Computed values

1. tetragonal SrCd<sub>2</sub>Ga<sub>2</sub> (space group I4/mmm): r²SCAN density 6.41 g/cm³, energy above competing phases -17 meV/atom, cohesive energy 2.33 eV/atom, states at Fermi level 0.32 per eV per atom
2. monoclinic PdSnS<sub>4</sub> (space group P2/m): r2SCAN+SOC valence spin splitting 0.00 meV, valence spin splitting coefficient α 0.00 eV Å, conduction spin splitting 0.00 meV, conduction spin splitting coefficient α 0.00 eV Å
3. monoclinic Ni<sub>2</sub>S (space group C2/c): r²SCAN mean Bader basin volume (Ni) 11.1 Å³, mean Bader basin volume (S) 15.4 Å³
4. trigonal BaHfRuO<sub>6</sub> (space group P312): r²SCAN shear modulus 27.9 GPa, Young's modulus 75.7 GPa, Poisson ratio 0.36, density 6.04 g/cm³, hydrostatic bulk modulus 78.5 GPa, universal anisotropy index 2.7
5. tetragonal ordered Mg<sub>0.5</sub>Cd<sub>0.5</sub>Te (space group I-42d), substitutional Dy on the Cd site (DyCd): r2SCAN+rVV10 with HSE06 band edges (remark: 4f levels left out) transition level above valence band (+1/-1) 2.25 eV, transition level below conduction band (+1/-1) 0.20 eV
6. ZrFeGe3 (space group Pbcm): r²SCAN electrons per atom (filled shells, Ge 4p) 2.8, band centre from the Fermi level (filled shells, Ge 4p) -3.32 eV
7. orthorhombic ordered Hg<sub>0.5</sub>Zn<sub>0.5</sub>S (space group Pmc2<sub>1</sub>): r²SCAN bulk modulus 67 GPa
8. Sc5Ir4In (space group P4/mmm), (110) surface, 8.8 Å film: PET-OMat-S (machine-learned potential) surface energy 1.49 J/m2
9. Au4Al3Sn (space group Pmm2): r²SCAN volume 18.2 Å³/atom
10. triclinic C<sub>16</sub>H<sub>19</sub>N<sub>2</sub>Sb (space group P-1): r2SCAN+rVV10 hole mass (at 7° from [111]) 5.4 m_e, hole mass (at 4° from [01−1]) 18 m_e
11. Sb2O3 (space group P21/m), at 2 GPa: PET-OMat-S+D3(BJ) (machine-learned potential) volume 16.1 Å³/atom; vs observed: Sb2O3 (Fd-3m) at ambient pressure: volume 17.34 Å³/atom (diffraction)
12. NbRu5Al4 (space group P4/mmm), at 5 GPa: r²SCAN density of states within about 0.2 eV of the Fermi level 0.572 states/eV per atom
13. orthorhombic Ag<sub>2</sub>Au<sub>3</sub>Sn (space group Cmmm): r²SCAN colour CIELAB (L*) 89, colour CIELAB (a*) -4, colour CIELAB (b*) 7, colour CIELAB (C*) 8
14. orthorhombic SrCaGaAl (space group Amm2): r²SCAN states at the Fermi level per eV per atom of its element (Sr 4d) 0.46, states at the Fermi level per eV per atom of its element (Ca 3d) 0.43, states at the Fermi level per eV per atom of its element (Ga 4s) 0.014, states at the Fermi level per eV per atom of its element (Ga 4p) 0.68, states at the Fermi level per eV per atom of its element (Al 3p) 0.67
15. Mg2CdZn2Se5 (space group I-4m2): HSE06 lattice constant a 4.155 Å, lattice constant c 29.60 Å, density 4.463 g/cm³, mean distance to the nearest neighbour 2.528 Å, shortest distance between two atoms 2.487 Å
16. monoclinic AgInTiTe<sub>3</sub> (space group P2<sub>1</sub>/m): r2SCAN+rVV10 formation energy -0.47 eV/atom
17. orthorhombic BaCO<sub>3</sub> (space group Imm2): WC volume 15.9 Å³/atom; vs observed: BaCO3 (Pnma): volume 15.23 Å³/atom (diffraction)
18. monoclinic LiInW<sub>2</sub>O<sub>8</sub> (space group C2/c): r²SCAN hole mass (at 9° from the normal to the ab plane) 1.7 m_e, hole mass (along b) 4.6 m_e, hole mass (at 9° from a) 4.6 m_e
19. orthorhombic Nb<sub>5</sub>As<sub>3</sub> (space group Pnma): r²SCAN plasma frequency 1.90 eV, rms Fermi velocity 2.08 ×10⁵ m/s, resistivity times mean free path 31.1 ×10⁻¹⁶ Ω m², lowest plasma frequency 1.63 eV, highest plasma frequency 2.13 eV, resistivity times mean free path along best axis 25.3 ×10⁻¹⁶ Ω m²
20. amorphous Zr<sub>16.67</sub>Si<sub>16.67</sub>O<sub>66.67</sub>, interstitial N (N<sub>i</sub>), mean over sites, Fermi level at the valence band's top, against N2 molecules: r²SCAN (remark: the same calculation in HSE06 failed its lab check; a learned potential made the glass) formation energy (charge +1) 1.83 eV, formation energy (charge 0) 3.46 eV, formation energy (charge -1) 5.49 eV, formation energy (charge -2) 8.51 eV, formation energy (charge -3) 10.91 eV
21. monoclinic AgV<sub>3</sub>O<sub>8</sub> (space group C2/m): r2SCAN shifted to the HSE06 gap calculated onset above band gap 0.22 eV, onset of direct absorption at 10 per μm 1.83 eV, efficiency of an ideal solar cell 0.5 μm thick by direct absorption 27.6 %
22. tetragonal PdPt<sub>2</sub>Cu<sub>9</sub> (space group P4/mmm): r²SCAN resistivity times mean free path along worst axis 9.36 ×10⁻¹⁶ Ω m²
23. Li2SrPbAs2 (space group P-3m1): PBEsol hole mass (harmonic mean over directions) 0.194 m_e, shear modulus (Hill average) 31.05 GPa, Young's modulus (Hill average) 75.89 GPa, elastic constant C11 94.28 GPa, elastic constant C12 18.45 GPa
24. Li3Ni2F7 (space group Cmc21): r2SCAN+U energy above hull 25 meV/atom, density 3.80 g/cm³
25. orthorhombic YPt<sub>2</sub>Ge (space group Pnma): r2SCAN+SOC calculated band gap 0.00 eV
26. trigonal Pd<sub>2</sub>In<sub>3</sub> (space group P-3m1), -0.8% biaxial strain in the (0001) plane: SCAN volume 19.5 Å³/atom
27. hexagonal CaPtZn (space group P-62m): r²SCAN states at Fermi level with spin-orbit coupling 0.29 per eV per atom, cohesive energy with spin-orbit coupling 3.69 eV/atom
28. KH3F4 (space group R-3c): r²SCAN shear modulus 9.9 GPa, Young's modulus 25.9 GPa, Poisson ratio 0.30, density 2.13 g/cm³, hydrostatic bulk modulus 19.0 GPa, universal anisotropy index 1.1
29. monoclinic CaH<sub>2</sub>At<sub>2</sub> (space group C2/m): r2SCAN+SOC r2SCAN gap with the coupling 2.89 eV
30. monoclinic Bi<sub>2</sub>FeO(SeO<sub>3</sub>)<sub>2</sub>Cl<sub>3</sub> (space group P2<sub>1</sub>/m): r2SCAN+U+rVV10 mean spins with what they induce (Fe) 5 μB
31. tetragonal Sr<sub>2</sub>Ni<sub>3</sub>RhSn<sub>4</sub> (space group P-4m2): r²SCAN states at the Fermi level per eV per atom of its element (Sr 4d) 0.45, states at the Fermi level per eV per atom of its element (Ni 3d) 0.67, states at the Fermi level per eV per atom of its element (Rh 4d) 0.99, states at the Fermi level per eV per atom of its element (Sn 5s) 0.035, states at the Fermi level per eV per atom of its element (Sn 5p) 0.48
32. rhombohedral Fe<sub>6</sub>Co (space group R-3m): PBEsol formation energy 0.00 eV/atom